Calculated properties

At the HSE06@PBE level, KLaSn$_2$O$_6$ [P4/mmm, #123] (uniaxial [100] strain of +2.4%) shows a computed E$_g$ of 3.0 eV.
In experiments on unstrained CdO (Fm-3m), the band gap is 0.84 eV (100 K, thermoreflectance). According to TM, CdO [Fm-3m] (+1.6% biaxial strain in the (001) plane, other dimensions held) has a computed E$_g$ of 0.0 eV.
According to DFT-HSE06, RbSiH$_5$ [Ima2, #46] has a computed E$_g$ of 3.3 eV.
At the DFT-r2SCAN level, TiPd$_2$Pt [Amm2, #38] shows a computed E$_g$ of 0.0 eV.
According to DFT-HSE06, CoNpF$_6$ [C2/m, #12] has a computed E$_g$ of 3.7 eV.
At the DFT-HSE06 level, Pb$_2$HIO$_6$ [P1, #1] shows a computed E$_g$ of 4.1 eV.
At the DFT-HSE06 level, ZnZrPd$_2$ [P6$_3$/mmc, #194] shows a computed E$_g$ of 0.0 eV.
According to DFT-HSE06, Gd$_2$OsIrP$_2$O$_2$ [P$\bar{4}$m2, #115] has a computed E$_g$ of 0.0 eV.